First-principles data

| Formula | Space group | Case | Theory | Remark | Result | experimental value |
|---|---|---|---|---|---|---|
| orthorhombic Al4NiPt2Ru | Cmmm, No. 65 | (010) biaxial strain, ε = -1% | r2SCAN | - | calculated energy band gap 0.00 eV | - |
| tetragonal CrMnO6Sn | P4_2nm, No. 102 | temp. 600 K | r2SCAN+U | - | lattice thermal conductivity 7.9 W/mK; κL (isotopically pure) 8.0 W/mK; lattice thermal conductivity including grain-boundary scattering (100 nm grains) 5.9 W/mK; phonon thermal diffusivity 2.2 mm²/s; isochoric heat capacity Cv 3.68 MJ/(m³ K); heat-capacity-weighted anharmonic phonon linewidth as a percentage of frequency 2.5 | - |
| hexagonal BrCo2La2 | P-6m2, No. 187 | - | r2SCAN | - | interband ε2 at 3 eV 13; interband ε2 at 5 eV 4.7 | - |
| monoclinic AgAs2O8Sr2 | C2/m, No. 12 | (310) facet, outermost layer 2 O, subsurface O, from the bulk band edges | r2SCAN | - | surface IP 6.58 eV | - |
| monoclinic NiSr7 | C2/c, No. 15 | - | r2SCAN | - | C11 28.7 GPa; C12 5.3 GPa; C13 6.3 GPa; C22 25.2 GPa; C23 7.9 GPa; C33 25.0 GPa | - |
| monoclinic MgO7P2V | C2, No. 5 | - | r2SCAN+U | - | Néel temperature TN 5.6 K; magnetic transition temperature from mean-field theory (MFT) 8.2 K; Weiss temperature -2.5 K; magnon bandwidth 1.9 meV; spin-wave velocity along the fastest direction 0.73 km s⁻¹; lowest magnon velocity 0.32 km s⁻¹ | - |
| rhombohedral Co2GaRuSc4 | R-3m, No. 166 | - | r2SCAN | - | electron occupation of the 4s subshell per gallium atom 1.3; occupied Ga 4s band centre relative to EF -6.55 eV; electron occupation of the 4p subshell per gallium atom 2.8; occupied Ga 4p band centre relative to EF -2.15 eV | - |
| orthorhombic Ba5H2N4Pu | Amm2, No. 38 | - | r2SCAN | - | electron effective mass me* along the b direction 1.8 m_0; electron effective mass along the c axis 2.7 m_0; electron m* (∥ a) 3.0 m_0 | - |
| tetragonal AgMg5Sn4 | P4/mmm, No. 123 | (110) facet, 7.0 Å thin film | WC | - | E_vac − EF 4.11 eV | - |
| orthorhombic AsAuLi2 | Cmcm, No. 63 | - | N12-SX | - | calculated energy band gap 0.00 eV | - |
| orthorhombic Co3Pt2Rh3 | Pmmm, No. 47 | - | r2SCAN with spin–orbit coupling | - | spin part of the magnetisation 1.00 T | - |
| Ag3TeS3Cl | R3m | - | r2SCAN+rVV10 | - | electron density-of-states effective mass 0.35 m_0; NC (300 K) 5.2e+18 cm^-3; ΔE to next CB 0.15 eV; effective mass of holes 1.1 m_0; valence-band density-of-states effective mass 1.0 m_0; effective valence band density of states (300 K) 2.5e+19 cm^-3 | - |
| AcInPuO6 | P-31c | - | r2SCAN+U | - | V/N 16.1 Å³ per atom | - |
| rhombohedral B6HfO18Sr7 | R-3, No. 148 | F_{O}, 18f site, fractional coordinates 0.01, 0.74, 0.8 | r2SCAN with HSE06 band edges | further charges may be stable | zero-phonon line energy E_ZPL for capture of a hole by the defect with charge -1 4.47 eV; relaxation energy E_rel (hole capture, initial charge -1) 1.92 eV; avg. phonon energy (h⁺ capture at q = -1) 75 meV; classical hole capture barrier (q = -1) 0.85 eV; emission maximum assuming radiative hole capture by a center of charge -1 2.55 eV; PL FWHM (300 K, hole capture, initial charge -1) 0.95 eV | - |
| cubic CdTe4Zn3 | P-43m, No. 215 | - | r2SCAN+rVV10 | - | pressure coefficient dω/dp of the highest optical phonon 6.6 cm-1/GPa; mode Grüneisen parameter γ(ω_max) 1.85; minimum mode Grüneisen parameter for frequencies at or above 50 cm-1 -1.8; B0 49 GPa | - |
| LaFe3(BO3)4 | R32 | - | r2SCAN+U | - | Néel temperature TN 34 K; magnetic transition temperature from mean-field theory (MFT) 55 K; Weiss temperature -93 K; magnon bandwidth 7.1 meV; spin-wave velocity along the fastest direction 2.8 km s⁻¹; lowest magnon velocity 2.1 km s⁻¹ | Néel temperature 22 K (by magnetisation and heat capacity, on a polycrystal) |